MgAl<sub>2</sub>SiN<sub>4</sub> [No. 31] by r²SCAN+rVV10 => volume 10.5 Å³ per atom
Ni2B [I4/mcm], at 8 GPa by DFT (r2SCAN) => volume 8.3 Å³ per atom [experiment: Ni2B (I4/mcm) at ambient pressure: volume = 8.82 Å³/atom (diffraction)]